DFT results

Calculations on ThPd2Si2 (I4/mmm) with r2SCAN yield an rms atomic displacement of thorium per Cartesian direction at 298 K of 0.070 Å, an rms atomic displacement of palladium per Cartesian direction at 298 K of 0.086 Å and an rms atomic displacement of silicon per Cartesian direction at 298 K of 0.077 Å.
With HSE06, we obtain for a chemically disordered alloy of LaxY1−xVO4 (x = 0.125) (I4_1/amd) a calculated SOC-corrected band gap of 4.50 eV and a calculated band-gap bowing of 0.10 eV.
With r2SCAN with HSE06 band edges, we obtain for Ba incorporated on the Cs sublattice (Ba(Cs)) in beta-cesium sulfate (4c position, (x, y, z) = (0.01, 0.25, 0.2)) (remark: further charges may be stable) a ZPL position for hole capture by a center of charge 0 of 5.34 eV, an E_rel (h⁺ capture at q = 0) of 3.67 eV, an average phonon energy for hole capture in charge state 0 of 55 meV, a lower bound on the HR factor for hole capture at charge 0 of 66.9, a classical barrier ΔEb for non-radiative hole capture in the 0 charge state of 0.19 eV and a peak photon energy emitted if hole capture by the 0 charge state is radiative of 1.67 eV.
With r2SCAN, we obtain for Mg8AgZn2 (C2/m) (remark: metallic, and in good metals electrons carry most of the heat) a ratio of bulk modulus to shear modulus of 1.89, a vl of 4.97 km/s, a transverse sound velocity of 2.77 km/s, an average sound velocity of 3.08 km/s, a ΘD of 339 K and a minimum lattice thermal conductivity κ_min of 0.80 W/(m·K).
With SOGGA, we obtain for orthorhombic Cd4Hg4Se7Te (Pmm2) (remark: doubtful: it includes the strain energy of another functional's geometry) an E_f of -0.3 eV/atom.
Calculations on monoclinic C6H14Bi2I8N2O4S2 (P2_1) with r2SCAN+rVV10 shifted to the HSE06 gap yield a real part of the refractive index at 589 nm with the electric field 19° off the a axis of 2.32, an index of refraction along b at a wavelength of 589 nm of 2.33 and a principal index of refraction at λ = 589 nm with vibration direction 22° from c of 2.39.
Calculations on Y12Cu5In (Immm) with r2SCAN yield an electron occupation of the 4d subshell per yttrium atom of 2.1, an occupied Y 4d band center relative to the Fermi level of -1.35 eV, an electron occupation of the 3d subshell per copper atom of 9.7, an occupied Cu 3d band center relative to the Fermi level of -3.40 eV, an electron occupation of the 5s subshell per indium atom of 1.2 and an occupied In 5s band center relative to the Fermi level of -5.64 eV.
Calculations on Hf2ZrPd3 (P4/mmm) with r2SCAN yield a real part of the dielectric function at 633 nm of -9.0 and an imaginary permittivity ε″ at 633 nm of 12.
With mBJ, we obtain for hexagonal yttrium gold oxide YAuO2 (P6_3/mmc) (remark: doubtful) an electron effective mass m* of 0.53 m_0.
Calculations on trigonal rubidium lithium cerium chloride RbLiCeCl6 (P-31c) with r2SCAN+rVV10 shifted to the HSE06 gap yield a refractive index in the long-wavelength limit of 1.72, a high-frequency dielectric constant of 2.97, a 589 nm refractive index of 1.79, a static electronic birefringence of 0.026, a 589 nm birefringence of 0.035 and an Abbe number Vd of 13.
Calculations on N on O's site in BaSrMgSi2O7 (P21) (site 2a at 0.35 0.33 0.74, in the growth that favours it most) with r2SCAN with HSE06 band edges yield a formation energy E_f of the defect with charge +1 for a Fermi level at the top of the valence band of 1.25 eV, a formation energy E_f of the defect with charge 0 for a Fermi level at the top of the valence band of 2.30 eV and a formation energy E_f of the defect with charge -1 for a Fermi level at the top of the valence band of 4.87 eV.
Calculations on tetragonal Ac2MgN2I2 (I4/mmm) with r2SCAN+rVV10 shifted to the HSE06 gap yield an ordinary refractive index at 589 nm of 2.43 and a refractive index n in the crystallographic c direction at λ = 589 nm of 2.53.
Experimentally, SiO2 (P3221) has a volume of 12.55 Å³/atom (diffraction). With r2SCAN, we obtain for tetragonal SiO2 (silica) (I-4) an atomic volume of 16 A^3/atom.
Calculations on La in place of Si at the interface of SiO2 on Si(001), rough model (1.69×10¹⁴ per cm²) with r2SCAN (remark: a lone dopant may differ; an idealized interface; this method failed its lab check) yield an upward shift of the SiO2 band edges relative to silicon caused by the dopant of -1.06 eV.
With r2SCAN, we obtain for orthorhombic titanium molybdenum carbide Ti2MoC3 (Pnma) a Ti 3d partial density of states at the Fermi level per eV per Ti atom of 0.33, a Mo 4d partial density of states at the Fermi level per eV per Mo atom of 0.59 and a C 2p partial density of states at the Fermi level per eV per C atom of 0.13.
Calculations on Sr2CaZn (P4mm) with r2SCAN+rVV10 yield an E_f of -0.1 eV/atom.